DFT results

Formula & Symmetry & System & Theory & Remark & Result & experiment \\
\hline
amorphous Ga$_{40}$O$_{60}$ & - & I-on-O substitution, site average, E$_F$ = 0 at the valence band edge, reference phases: solid I2, O$_2$ molecule & r2SCAN meta-GGA & the same calculation in HSE06 failed its lab check; a learned potential made the glass; only 2 of 6 sites gave a value & formation energy of the 0 charge state 5.90 eV & - \\
Hf$_2$CdN & Cmcm, #63 & - & DFT (PBEsol) & - & electronic density of states near the Fermi level (within about 0.2 eV) 0.434 states/eV per atom; G$_H$ 85.43 GPa; VRH-averaged elastic modulus E 214.8 GPa; ν$_{VRH}$ 0.257; longitudinal wave velocity of the polycrystalline aggregate 4.567 km s⁻¹; transverse wave speed c$_T$ in a polycrystalline solid 2.611 km s⁻¹ & - \\
(H$_3$O)Nd(SO$_4$)$_2$ & P2$_1$/c, #14 & - & r2SCAN+rVV10 & - & effective electron mass in the b direction 2.8 m_0; electron effective mass in a direction tilted 8 degrees from the perpendicular to the ab plane 5.4 m_0; effective electron mass at 8° to the a direction 18 m_0 & - \\
lead zirconium oxide & R$\bar{3}$, #148 & - & r2SCAN and r2SCAN+rVV10 & - & highest LO frequency of the IR-active modes 647 cm⁻¹ & - \\
CoAlSi & P2$_1$/m, #11 & - & r2SCAN meta-GGA & - & stiffness coefficient c$_{44}$ 91.8 GPa; stiffness coefficient c$_{55}$ 78.2 GPa; stiffness coefficient c$_{66}$ 78.7 GPa; stiffness coefficient c$_{15}$ -8.7 GPa; stiffness coefficient c$_{25}$ 8.0 GPa; stiffness coefficient c$_{35}$ -14.0 GPa & - \\
IrS2 & C2/m & - & r2SCAN meta-GGA & - & cell volume per atom 16.6 Å³/atom & IrS2 (Pnma): volume = 16.54 Å³/atom (diffraction) \\
Ti6Al3C2N & Cm & -2.4% biaxial strain in the (010) plane & DFT (PBEsol) & - & min. optical phonon freq. at Γ (imag. as negative) 180.2 cm⁻¹ & - \\
Fm$\bar{3}$m ScB$_{12}$(100)/P4/nmm BiOF(001) interface & - & - & r2SCAN+rVV10 & this method failed a lab check: work of separation & ideal work of separation 0.89 J m-2 & - \\